DFT results

Ba2Ag2NpS5 in C2/m was studied in r2SCAN+rVV10, where its isochoric heat capacity (50 K) equals 93 J/(mol K), its isochoric heat capacity (100 K) equals 166 J/(mol K), its isochoric heat capacity (200 K) equals 220 J/(mol K), its isochoric heat capacity (298 K) equals 235 J/(mol K), its isochoric heat capacity (600 K) equals 246 J/(mol K) and its isochoric heat capacity (1000 K) equals 248 J/(mol K).

When CuTlSe2 (I-42d) is measured, the standard entropy is 180 J/(mol K) (at 298 K, by electromotive force measurements). Within PET-OMAD-S (machine-learned potential), chalcopyrite CuTlSe2 is found to have a mean linear thermal expansion coefficient at 300 K of 8.796 10⁻⁶/K, a mean Grüneisen parameter at 300 K of 0.911, a heat capacity at constant pressure at 300 K of 97.04 J/(mol K) and an entropy at 298.15 K of 172.64 J/(mol K).

Within DFT-r2SCAN, Ba2ZnRhO6 in Fm-3m is found to have a vibrational entropy (50 K) of 18 J/(mol K), a vibrational entropy (100 K) of 68 J/(mol K), a vibrational entropy (200 K) of 167 J/(mol K), a vibrational entropy (298 K) of 245 J/(mol K), a vibrational entropy (600 K) of 403 J/(mol K) and a vibrational entropy (1000 K) of 527 J/(mol K).

Within r2SCAN+U, Sr4CuRu3O12 in I4/mmm is found to have an energy above hull of 34 meV/atom, a states at Fermi level of 0.06 per eV per atom, an unenhanced Sommerfeld coefficient of 2.8 mJ/(mol K²) and a density of 6.18 g/cm³.

NaPd5As2 in Immm was studied in DFT-r2SCAN, where its energy above hull equals 15 meV/atom, its cohesive energy equals 3.83 eV/atom, its states at Fermi level equals 0.43 per eV per atom, its unenhanced Sommerfeld coefficient equals 8.08 mJ/(mol K²) and its density equals 8.45 g/cm³.

Within DFT-r2SCAN, YMn3Ni2 in Cmmm is found to have an energy above hull of 11 meV/atom, a cohesive energy of 4.09 eV/atom, a states at Fermi level of 0.62 per eV per atom, an unenhanced Sommerfeld coefficient of 8.76 mJ/(mol K²) and a density of 6.56 g/cm³.

YNiSiN (100) in P4/nmm (5.4 Å film) was studied in PBEsol+DMFT, where its electronic heat capacity coefficient γ equals 4.568 mJ/(mol K²).

tetragonal zircon bismuth vanadate (BiVO4) was studied in DFT-PBEsol, where its entropy at 298.15 K equals 144.30 J/(mol K).

NaHg2F6 in C2/m was studied in r2SCAN+rVV10, where its energy above hull equals 108 meV/atom, its cohesive energy equals 2.62 eV/atom, its states at Fermi level equals 0.35 per eV per atom, its unenhanced Sommerfeld coefficient equals 7.29 mJ/(mol K²), its density equals 6.21 g/cm³ and its formation energy with spin-orbit coupling equals -1.741 eV/atom.

Hf4CoAuP2 in Pm was studied in DFT-r2SCAN, where its energy above hull equals 89 meV/atom, its cohesive energy equals 5.95 eV/atom, its states at Fermi level equals 0.38 per eV per atom, its unenhanced Sommerfeld coefficient equals 7.20 mJ/(mol K²), its density equals 12.45 g/cm³ and its formation energy with spin-orbit coupling equals -0.917 eV/atom.

non-crystalline Al0.43Ge0.42Si0.1Ga0.05O1.76 was studied in r2SCAN+rVV10 (remark: a learned potential made the glass), where its vibrational entropy at 300 K equals 1.95 k_B per atom and its zero-point energy equals 86.1 meV/atom.

Within PBEsol+DMFT, Ti3MnPd4 in P4/mmm is found to have an electronic heat capacity coefficient γ of 14.240 mJ/(mol K²).

Y3RuSn3Ge2 in P-62m (+1.5% uniaxial strain along [1-100]) was studied in PBEsol+DMFT, where its electronic heat capacity coefficient γ equals 10.962 mJ/(mol K²).

Experiment gives NbAs2 (C2/m) a Sommerfeld coefficient of 0.45 mJ/(mol K²) (from the specific heat, on a single crystal). NbAs2 in C2/m was studied in PBEsol+DMFT, where its electronic heat capacity coefficient γ equals 0.549 mJ/(mol K²).

ScHfIrCo in F-43m (+1% biaxial strain in the (110) plane) was studied in PBEsol+DMFT, where its electronic heat capacity coefficient γ equals 14.756 mJ/(mol K²).

La2SnBi in Cmcm was studied in r2SCAN+rVV10, where its energy above hull equals 26 meV/atom, its cohesive energy equals 4.72 eV/atom, its states at Fermi level equals 0.50 per eV per atom, its unenhanced Sommerfeld coefficient equals 4.68 mJ/(mol K²), its density equals 7.34 g/cm³ and its formation energy with spin-orbit coupling equals -1.097 eV/atom.